Calculated properties

Compound & Case & Method & Average volume per atom [A^3/atom] & observed \\
\hline
fergusonite lanthanum niobate & at 12 GPa & PBEsol & 12.5 & LaNbO4 (C2/c) at ambient pressure: volume 13.85 Å³/atom (diffraction) \\